Computed values

Q: What does r2SCAN+rVV10 give for KI (Fm-3m)?
A: The bulk modulus B is 14 GPa.
Measurements on it find a bulk modulus of 11.51 GPa (295 K, isothermal).

Task: estimate the optB88-vdW result for MgCr2O4 (Fd-3m).
Answer: μ_spin(Cr) 2.35 μB
Measurements on it find an ordered moment of 2.63 μB (for Cr, 4.2 K).

Task: estimate the Boltzmann equation in r2SCAN result for the strontium gallium tantalum oxide Sr2GaTaO6 (I4/m).
Answer: r2SCAN BTE coherent share of κ_lat at room temperature 11.95 %, ratio of largest to smallest principal lattice thermal conductivity at room temperature from the phonon Boltzmann equation at the r²SCAN level 1.24, 300 K lattice thermal conductivity (LTC) in the lowest-κ direction from r2SCAN Boltzmann transport calculations 4.24 W m⁻¹ K⁻¹, average relative linewidth ⟨Γ/ω⟩ at room temperature from the r2SCAN phonon Boltzmann equation 3.05 %, mean κ_lat at room temperature obtained by solving the phonon Boltzmann equation with r2SCAN force constants 4.57 W m⁻¹ K⁻¹ and r2SCAN orientationally averaged lattice thermal conductivity κ_lat for 20 nm grains at room temperature 3.37 W m⁻¹ K⁻¹

Q: What does r2SCAN+rVV10 give for Zr6BI12 (R-3)?
A: The stiffness coefficient c11 is 52.1 GPa, the stiffness coefficient c12 is 12.3 GPa, the stiffness coefficient c13 is 9.2 GPa, the stiffness coefficient c33 is 36.3 GPa, the stiffness coefficient c44 is 16.1 GPa and the stiffness coefficient c14 is 0.2 GPa.

Q: What does r2SCAN meta-GGA give for the thorium chromium silicide ThCr2Si2 (I4/mmm)?
A: The cell volume per atom is 17.9 Å3/atom.

Task: estimate the r2SCAN meta-GGA result for intermetallic W2IrRh (P4/mmm).
Answer: resistivity–mean free path product in the basal plane 7.498 10⁻¹⁶ Ω m² and (ρλ)_c 11.64 10⁻¹⁶ Ω m²

Q: What does r2SCAN+rVV10 shifted to the HSE06 gap give for Zn2PAt (I-42d)?
A: The theoretical offset of the absorption onset above the band gap is 0.05 eV, the optical absorption edge at 10 μm⁻¹ (direct transitions only) is 3.39 eV, the direct optical absorption coefficient α at λ = 589 nm is 0.00 per μm and the ideal PCE at 0.5 μm absorber thickness (direct transitions only) is 16.7 %.

Q: What does r2SCAN meta-GGA give for the 121Sb Mössbauer spectrum of strontium nickel bismuth antimonide Sr2Ni4BiSb3 (P-4m2)?
A: The average isomer shift relative to InSb is 1.31 mm/s.

Q: What does r2SCAN+rVV10 give for the TeO2(110) surface (Pmc2_1) (O termination above TeO, from the bulk band edges)?
A: The surface ionization potential (IP) is 7.23 eV.

Task: estimate the r2SCAN+rVV10 result for C28H36S2 (P-1).
Answer: Vzz(S) 17.2 ×10²¹ V/m², EFG asymmetry (S) 0.73, magnitude of e²qQ/h at the S site 28.9 MHz and highest ν_NQR(S) 15.7 MHz

Task: estimate the r2SCAN meta-GGA result for LaCu3Se3 (R-3).
Answer: hole eff. mass (ab plane) 0.58 m0 and hole effective mass along the c axis 1.2 m0

Q: What does r2SCAN shifted to the HSE06 gap give for orthorhombic kappa-Ga2O3?
A: The na(589 nm) is 1.93, the refractive index nb at 589 nm is 1.91 and the refractive index along the c axis at 589 nm is 1.91.
When Ga2O3 (Pna21) is measured, the refractive index is 1.94 (film, 185 nm, at 633 nm, spectroscopic ellipsometry) and the refractive index is 1.98 (film, 273 nm, at 633 nm, spectroscopic ellipsometry).

Q: What does PBEsol, harmonic give for intermetallic ErCo2In (Pmma)?
A: The lowest non-acoustic phonon frequency at Γ using the PBEsol functional (negative values denote imaginary modes) is 56 cm⁻¹, the highest Γ-point phonon frequency without LO-TO splitting (PBEsol) is 259 cm⁻¹, the lowest phonon frequency at cell-doubling q-points (PBEsol, negative if imaginary) is 34 cm⁻¹, the PBEsol minimum phonon frequency ω_min (negative if imaginary, otherwise set to 0) is 0 cm⁻¹, the upper edge of the PBEsol phonon spectrum is 271 cm⁻¹ and the average phonon wavenumber in GGA-PBEsol is 138 cm⁻¹.

Q: What does DFT (PBEsol) give for the niobium vanadium carbide NbVC (P4/nmm)?
A: The E_f is -0.52 eV atom⁻¹.

Q: What does r2SCAN0 give for SrDy2O4 (Pnma)?
A: The E_f is -3.67 eV atom⁻¹.

Task: estimate the r2SCAN meta-GGA result for the calcium palladium phosphide Ca2Pd3P (R-3m).
Answer: resistivity–mean free path product along the worst axis 17.9 ×10⁻¹⁶ Ω m²

Task: estimate the SevenNet-l3i5 (machine-learned potential) result for In2Sr2O2Te3 (C2/m).
Answer: cell volume per atom 27.1 Å3/atom

Task: estimate the r2SCAN+rVV10 result for MoO8P2 (C2/m) (for T = 300 K).
Answer: κ_lat 5.1 W m⁻¹ K⁻¹, kL (no isotope scattering) 5.1 W m⁻¹ K⁻¹, phonon thermal conductivity for a grain size of 100 nm 3.9 W m⁻¹ K⁻¹, lattice contribution to the thermal diffusivity 2.3 mm²/s, heat capacity at constant volume (Cv) 2.21 MJ/(m³ K) and specific-heat-weighted anharmonic phonon linewidth in percent of frequency 2.1

Q: What does r2SCAN meta-GGA give for intermetallic YNi4In (F-43m)?
A: The cell volume per atom is 14.2 Å3/atom.

Task: estimate the HSE06 hybrid DFT result for the barium rhodium boride BaRh3B2 (P6/mmm).
Answer: E_f -0.61 eV atom⁻¹

Task: estimate the HSEsol result for intermetallic TiAu2 (I4/mmm).
Answer: E_f -0.48 eV atom⁻¹

Task: estimate the r2SCAN+U result for EuCoO3 (Pnma).
Answer: Eu magnetic moment 5.99 μB

Q: What does r2SCAN meta-GGA give for the potassium indium fluoride K3InF6 (P2_1/c)?
A: The Vzz(In) is 1.33 ×10²¹ V/m², the EFG asymmetry (In) is 0.42, the magnitude of e²qQ/h at the In site is 24.9 MHz and the highest ν_NQR(In) is 4.09 MHz.

Q: What does r2SCAN shifted to the HSE06 gap give for the barium zinc fluoride BaZnF6 (R-3m)?
A: The theoretical offset of the absorption onset above the band gap is 0.15 eV, the optical absorption edge at 10 μm⁻¹ (direct transitions only) is 2.25 eV, the direct optical absorption coefficient α at λ = 589 nm is 2.4 per μm and the ideal PCE at 0.5 μm absorber thickness (direct transitions only) is 20.6 %.